{"compound": "Hf2Co2Ir", "space_group": "P4/mbm", "method": "r2SCAN", "volume [Å³ per atom]": 15.1}
{"compound": "Ti5Ir", "space_group": "Cmmm", "method": "r2SCAN", "volume [Å³ per atom]": 16.2}
{"compound": "TiTa3Si2", "space_group": "Fmm2", "system": "+0.5% biaxial strain in the (001) plane", "method": "PET-OMat-S (machine-learned potential)", "volume [Å³ per atom]": 16.1}
{"compound": "SrMnIrAs2", "space_group": "F222", "method": "HSE06", "remark": "doubtful: it relaxed to a cell whose proportions differ from the given one's by over 8%", "volume [Å³ per atom]": 20.4}
{"compound": "La3Pt4Al4", "space_group": "Immm", "method": "r2SCAN", "volume [Å³ per atom]": 20.5}
{"compound": "ordered Cd0.5Zn0.5Sb", "space_group": "P21/c", "method": "r2SCAN", "volume [Å³ per atom]": 26.9}
{"compound": "Ba3SmInS6", "space_group": "R-3c", "method": "r²SCAN+rVV10", "volume [Å³ per atom]": 26.8, "expt.": "volume = 26.45 Å³/atom (153 K, diffraction)"}
{"compound": "Y2InS", "space_group": "R3m", "method": "r²SCAN+rVV10", "volume [Å³ per atom]": 25.0}
{"compound": "Ti3Cu2O", "space_group": "P4132", "method": "r2SCAN", "volume [Å³ per atom]": 12.6}
{"compound": "natrotantite (Na2Ta4O11)", "method": "r2SCAN", "volume [Å³ per atom]": 12.0, "expt.": "volume = 11.92 Å³/atom (293 K, diffraction)"}
{"compound": "Ta6Zr6PdPt3", "space_group": "R3", "method": "MACE-MPA-0 (machine-learned potential)", "volume [Å³ per atom]": 18.6}
{"compound": "AgCu2F5", "space_group": "P21/m", "method": "r²SCAN+U", "volume [Å³ per atom]": 12.5}